Compound  Space group  Case  Method  Calculated band gap [eV]  measured
AgBiRb2  No. 63  -  HSE06 hybrid DFT  1.32  -
Ba3Hf2O9Zr  No. 194  -  HSE06 hybrid DFT  4.94  -
AlCNb2 MAX phase  No. 194  uniaxial strain ∥ [0001]: +3.6%, transverse dimensions constant  GGA-PBE  0.00  unstrained AlCNb2 (MAX phase, P63/mmc): band gap 0 eV (a metal, no gap)
NbSn2  No. 70  -  r2SCAN+rVV10  0.00  band gap 0 eV (a metal, no gap)
cubic antiperovskite BiCa3N  -  -  HSE06 hybrid DFT  1.05  -
full-Heusler GeRu2Ti  -  -  HSE06 hybrid DFT  0.69  -
Br2OTl4  No. 11  -  r2SCAN meta-GGA  1.77  -
CuNaS3Zr  No. 63  -  r2SCAN meta-GGA  0.79  band gap 1.4 eV (powder, diffuse reflectance)
BaAlGeH  P3m1  -1.6% uniaxial strain along [0001]  r2SCAN meta-GGA  0.91  -
carbon (C)  No. 227  biaxial ε∥ = +1%, (001) plane  revPBE  3.79  unstrained C (diamond, Fd-3m): band gap 5.4 eV (0 K)
aluminum antimonide (AlSb)  No. 216  at p = 8 GPa  GGA-PBE  1.06  AlSb (sphalerite, F-43m) at ambient pressure: band gap 1.6 eV (298 K)
Li3Y2Ni2Sb3  P3m1  -  HSE06 hybrid DFT  0.00  -
O4TiZr  No. 65  -  DFT-LDA  2.07  O4TiZr (alloy, Pbcn): band gap 3.65 eV (diffuse reflectance at room temperature)
hexagonal magnesium diboride  -  biaxial ε∥ = -0.8%, (11-20) plane  r2SCAN meta-GGA  0.00  unstrained MgB2 (P6/mmm): band gap 0 eV (a metal, no gap)
1T-TiTe2  P-3m1  -  GGA-PBE  0.00  band gap 0 eV (metallic, no gap)
magnesium antimonide (Mg3Sb2)  No. 164  -  r2SCAN meta-GGA  0.55  band gap 0.82 eV (hexagonal)